First-principles data

Crystal  Symmetry  Case  Method  Remark  Result  experimental value
KMnFeS₃  No. 20  -  r²SCAN+rVV10  -  largest atomic moment 3.50 μB; magnetisation 0.00 T; lead of parallel spins over the best other order -586 meV per magnetic atom  -
silver difluoride (AgF₂)  No. 65  -  r2SCAN  -  calculated least direct gap 0.63 eV  AgF2 (alpha-AgF2, Pbca): band gap = 2.2 eV (ceramic, spectroscopic ellipsometry)
Si₄Ge₃C  No. 215  -  GFN1-xTB (tight binding)  -  volume 19.5 Å³/atom  -
ordered Cs₀.₅Rb₀.₅N₃  No. 127  -  r2SCAN  -  volume 20.2 Å³/atom  -
Li2GeS3  Imm2  -  r2SCAN  -  formation energy -1.01 eV/atom  -
RbLi(NO₃)₂  No. 5  -  r2SCAN  -  volume 14.5 Å³/atom  -
cinnabar mercuric telluride  No. 152  -  evGW0 from r²SCAN  -  least direct gap by evGW0 1.26 eV  HgTe (F-43m): band gap = 0.0 eV (300 K)
TlCuMgSe2  I-4m2  -  HSE06  -  calculated band gap 1.92 eV  -
ordered Mg₀.₅Cd₀.₅Se  No. 115  -  PBEsol  -  lattice constant a 4.266 Å; lattice constant c 5.969 Å; density 4.505 g/cm³; mean distance to the nearest neighbour 2.587 Å  -
ZrIrGa₂  No. 63  treated as non-magnetic  r2SCAN  -  density 10.57 g/cm³; cohesive energy 5.39 eV/atom; states at Fermi level 0.37 per eV per atom  -
ZrF4  I4/mmm  -  r2SCAN  -  net magnetic moment 0.00 μB/atom  -
Ga₂Sc₂P₃N  No. 139  -  WC  doubtful: the average over energy may be far from the value at the Fermi level itself, and can even change the other way  density of states within about 0.4 eV of the Fermi level 0.222 states/eV per atom  -
Ga2Al2P3As  Cm  -  MACE-MPA-0 (machine-learned potential)  -  volume 21.5 Å³/atom  -
TaNbMo2  Cmm2  -  r2SCAN  -  lowest optical phonon at the zone centre (negative if imaginary) 97.70 cm⁻¹  -
GaS  -  sheet, +1.6% uniaxial strain in its plane, at right angles to a shortest lattice vector  PBE  -  mean distance to the nearest neighbour 2.361 Å; height between the outermost atoms 4.624 Å; shortest distance from S to its first shell of neighbours 2.361 Å; longest distance from S to its first shell of neighbours 2.374 Å; transverse strain in the plane -0.333 %  -
HfPd₂Ga  No. 225  -  PET-OMAD-S (machine-learned potential)  -  lowest optical phonon at the zone centre (negative if imaginary) 87.12 cm⁻¹  -
Cu₃S₂  No. 113  -  PBEsol  -  net magnetic moment 0.00 μB/atom  -
RbLiNiF₆  No. 216  temperature: 300  PET-OMAD, anharmonic (SCPH) (on a structure that the potential relaxed and DFT didn't)  -  lowest static frequency in the superlattice at 300 K by SCPH in a learned potential -37 cm⁻¹; static frequency of the softest mode that doubles the cell at 300 K by SCPH in a learned potential -23 cm⁻¹; anharmonicity σ at 300 K by SCPH in a learned potential 0.34  -
HfRuN  P3m1  -  PBEsol  without LO-TO splitting  highest zone-center phonon frequency 498 cm-1  -
B₂NP  No. 156  at p = 1.5 GPa  r2SCAN  -  volume 8.7 Å³/atom  -
Hg4In3Ga5S16  I-4  -  r2SCAN  -  calculated least direct gap 1.83 eV  -
ScWTcOs  No. 216  -  PBEsol  -  phonon-limited resistivity at 300 K 8.4 μΩ cm  -
MoSi2-type Ti₂Pd  -  biaxially strained by +1.5% in the (001) plane, cell otherwise fixed  vdW-DF-cx  -  calculated band gap 0.00 eV  -
Fe₂O(PO₄)  No. 15  double counting: following, kelvin: 600  PBEsol+DMFT at 600 K, paramagnetic  -  paramagnet's gap by DMFT 4.2 eV; paramagnet's largest lasting local moment along one axis by DMFT 4.8 μB; largest instantaneous local moment along one axis by DMFT 4.79 μB  -
Pb2TcO4  P42/mbc  -  r2SCAN  -  calculated least direct gap 1.17 eV  -
SrGaGeH  P3m1  -  r2SCAN  -  density 5.00 g/cm³; energy above competing phases -51 meV/atom; cohesive energy 3.30 eV/atom  -
LiBeGe  No. 216  -  isotropic Eliashberg theory in PBEsol  -  superconducting temperature by isotropic Eliashberg theory 2.9 K  -
Y2Rh5Zn2  R-3m  -  r2SCAN  -  density 9.00 g/cm³; energy above competing phases 23 meV/atom; cohesive energy 4.91 eV/atom; states at Fermi level 0.66 per eV per atom  -
ScSn₃Cl₉  No. 148  -  r2SCAN  -  electronic permittivity 4.09  -
ordered In₀.₅Al₀.₅P  No. 166  using the InGaP₂ cell parameters  WC  -  density of states within about 0.2 eV of the Fermi level 0.485 states/eV per atom; mean Fermi velocity 5.721 10⁵ m/s  -
RbCoO2  R-3m  -  r²SCAN+rVV10  -  volume 11.8 Å³/atom  -
WTiC  No. 160  -  SevenNet-l3i5 (machine-learned potential)  doubtful: the cell is unstable against strain in DFT  shear modulus (Hill average) 67.05 GPa; Young's modulus (Hill average) 182.2 GPa; elastic constant C11 311.3 GPa; elastic constant C12 149.7 GPa; elastic constant C13 169.6 GPa; elastic constant C33 344.2 GPa  -